HfW2VC4 in P4/mmm was studied in r2SCAN+SOC, where its density of states within about 0.2 eV of the Fermi level equals 0.442 states/eV per atom.

rhombohedral TlTcF6 in R-3m was studied in r2SCAN, where its effective density of valence states at 300 K equals 8.8e+20 per cm³, its distance to the next valence band of its spin equals 0.00 eV and its distance to the valence top of the other spin equals 1.12 eV.

Holes in tetragonal ThCu2Si2 in I4/mmm was studied in r2SCAN+SOC (remark: The undoped crystal's own electrons and holes change the coefficient by 10 μV/K or more up to 10²¹ per cm³ at 300 K, up to 10²¹ at 600 K and up to 10²¹ at 900 K, and the second set's often at heavier doping and lower temperature too. Those values, of which some even have their sign reversed, hang on the overlap, and on giving electrons and holes the same relaxation time. r2SCAN can close a real gap), where its Seebeck coefficient at 600 K (doping 1e+18 per cm³) equals 2 μV/K, its Seebeck coefficient at 600 K (doping 1e+19 per cm³) equals 2 μV/K, its Seebeck coefficient at 600 K (doping 1e+20 per cm³) equals 2 μV/K and its Seebeck coefficient at 600 K (doping 1e+21 per cm³) equals 5 μV/K.

Within r2SCAN, tetragonal Ca5Zn2Al in I4/mcm (remark: metallic, and in good metals electrons carry most of the heat) is found to have a bulk over shear modulus of 1.96, a longitudinal sound speed of 4.58 km/s, a transverse sound speed of 2.52 km/s, a mean sound speed of 2.81 km/s, a Debye temperature of 270 K and a minimum lattice thermal conductivity of 0.56 W/(m K).

Within r2SCAN+SOC, electrons in orthorhombic SrSnSeS in Pmm2 (remark: The undoped crystal's own electrons and holes change the coefficient by 10 μV/K or more up to 10¹⁸ per cm³ at 600 K and up to 10¹⁹ at 900 K, and the second set's often at heavier doping and lower temperature too. Those values, of which some even have their sign reversed, hang on the gap, and on giving electrons and holes the same relaxation time. r2SCAN usually makes a gap too narrow. HSE06 gives these bands a gap of 0.47 eV) is found to have a Seebeck coefficient at 300 K (doping 1e+18 per cm³) of -320 μV/K, a Seebeck coefficient at 300 K (doping 1e+19 per cm³) of -136 μV/K and a Seebeck coefficient at 300 K (doping 1e+20 per cm³) of -50 μV/K.

monoclinic ordered InSb0.25As0.25P0.5 in C2 was studied in r2SCAN+rVV10, where its formation energy equals -0.30 eV per atom.

Holes in monoclinic Sr2B2O5 in P2_1/c was studied in r2SCAN+SOC (remark: The holes are so heavy that they may hop rather than move in bands, which the calculation assumes), where its Seebeck coefficient at 600 K (doping 1e+18 per cm³) equals 758 μV/K, its Seebeck coefficient at 600 K (doping 1e+19 per cm³) equals 560 μV/K, its Seebeck coefficient at 600 K (doping 1e+20 per cm³) equals 361 μV/K and its Seebeck coefficient at 600 K (doping 1e+21 per cm³) equals 158 μV/K.

Within r2SCAN+U, triclinic Ni5(PO4)4 in P-1 is found to have a nearest neighbours (P–O) of 1.49 Å and a nearest neighbours (Ni–O) of 1.93 Å.

Within r2SCAN, tetragonal Sr3Cu2Fe2O5Se2 in I4/mmm is found to have an energy above hull of 0.0 meV/atom, a cohesive energy of 4.91 eV/atom and a density of 5.82 g/cm³.

Within r2SCAN+rVV10, monoclinic La4BiCl5 in C2/m is found to have a nearest neighbours (La–Cl) of 2.90 Å and a nearest neighbours (La–Bi) of 3.16 Å.

monoclinic Ca2CmNbO6 in Pc was studied in r2SCAN, where its distance to the next valence band of its spin equals 0.00 eV.

tetragonal Cs4TlCl5(110) surface in I4 (22.7 Å thick film) was studied in HSE06, where its mean distance to the nearest neighbour equals 3.307 Å, its distance between the film's outermost nuclei equals 21.42 Å and its shortest distance between two atoms equals 3.006 Å.

Within PET-OMAD-S (machine-learned potential), infinite-layer SrCuO2 (biaxial ε∥ = +1.6%, (001) plane) (remark: without LO-TO splitting) is found to have a highest zone-center phonon frequency of 450 cm⁻¹. In experiments on unstrained SrCuO2 (Cmcm), the highest zone-centre phonon is 580 cm⁻¹ (single crystal, polarized far-infrared reflectivity fit).

tetragonal Ag2MgGeS4 in I-4 was studied in HSE06, where its calculated least direct gap equals 2.43 eV.

Within r2SCAN+U, K2Co(SO4)2·6H2O in P21/c is found to have a site moments (Co) of 2.63 μB.

A S antisite on the Ga site in orthorhombic Ga5As3S3 in Pmm2 (2h site at (0.5, 0.17, 0.5), under the most favorable growth conditions for the defect) was studied in r2SCAN with HSE06 band edges, where its formation energy with Fermi level in mid gap equals 2.74 eV.

monoclinic CsRbSnS3 in C2/m was studied in r2SCAN+rVV10, where its mean Bader charge (Cs) equals 0.82 e, its mean Bader charge (Rb) equals 0.83 e, its mean Bader charge (Sn) equals 1.55 e and its mean Bader charge (S) equals -1.07 e.

Al at an interstitial site in rhombohedral YBiO3 in R3c was studied in r2SCAN, against HSE06's band edges, where its defect's deepest level, from the nearer band edge equals 1.50 eV.

Within LDA, cubic MgHfIrAl in F-43m is found to have a lowest optical phonon at the zone centre (negative if imaginary) of 146.4 cm⁻¹.

Sb vacancy in Sb4O4(SO4)(OH)2 in Pca21 (site 4a at 0.1 0.41 0.16, in equilibrium with the phases into which the crystal would decompose) was studied in r2SCAN with HSE06 band edges, where its formation energy with Fermi level in mid gap equals 0.87 eV.

A sheet of monoclinic Hf2SnSe6 in C2/m (1 monolayer) was studied in optB88-vdW, where its cleavage energy equals 0.35 J/m².

CuPt-type PdAg was studied in revTPSS, where its resistivity times mean free path, ρλ (in the basal plane) equals 7.890 10⁻¹⁶ Ω m² and its resistivity times mean free path, ρλ (along c) equals 13.70 10⁻¹⁶ Ω m².

MgZn3TeSe3 in Pm was studied in r2SCAN (remark: without LO-TO splitting), where its highest zone-center phonon frequency equals 304 cm⁻¹.

Within r2SCAN+rVV10 with HSE06 band edges, a P-6m2 GaSe(0001)/P6_3/mmc MoS2(0001) junction is found to have a valence offset (film less substrate) of 0.287 eV and a conduction offset (film less substrate) of 0.622 eV.